{"formula": "Ga5PAs3Sb", "sg": "Imm2", "case": "(010) face, t_film = 4.0 Å", "xc": "HSE03", "theoretical VBM–CBM gap [eV]": 1.54}
{"formula": "B31 nickel monosilicide", "case": "under +2.25% shear between [001] and [010]", "lab value": "unstrained NiSi (Pnma): band gap = 0 eV (a metal, no gap)", "xc": "r2SCAN", "theoretical VBM–CBM gap [eV]": 0.00}